Crystal, Space group, Method, Hull distance [meV atom⁻¹], Cohesive energy [eV/atom], Density ρ [g/cc], Spin-orbit-corrected formation energy per atom [eV/atom], measured
Np₂O₅ (neptunium oxide), C2/c, DFT-r2SCAN, 0.0, 6.59, 8.13, -3.346, "formation enthalpy = -2163 kJ/mol (at 298 K); Np2O5 (monoclinic, P21/c): density = 8.18 g/cm³"